Simulation summary

Compound; Symmetry; Case; lab value; Method; Result
orthorhombic AgScSe3Sn; Cmcm; -; -; r²SCAN shifted to the HSE06 gap; "theoretical absorption onset relative to the band gap 0.49 eV; photon energy hν at the 10 per micron onset of direct absorption 1.97 eV; direct contribution to the absorption coefficient at 589 nm 25 per μm; theoretical maximum power conversion efficiency of a 0.5 μm thick solar cell from direct absorption 17.7 %"
Zr2InN; R-3m; (10-11) surface, ending in In over Zr and, on the other side, ending in Zr over N; -; DFT (r2SCAN); "surface energy averaged over both terminations 1.74 J m⁻²; isotropic part of the mean tensile surface stress 1.5 N/m"
orthorhombic Ce3O8Pu; Cmmm; -; -; DFT (r2SCAN); "E_hull 4 meV atom⁻¹; cohesive energy (E_coh) 6.84 eV atom⁻¹; density ρ 8.23 g/cc; ΔHf (incl. SOC) -3.694 eV atom⁻¹"
C15 Ni2Yb; -; -; band gap = 0 eV (a metal, no gap); DFT (r2SCAN); bandgap calculated with spin–orbit coupling (SOC) 0.00 eV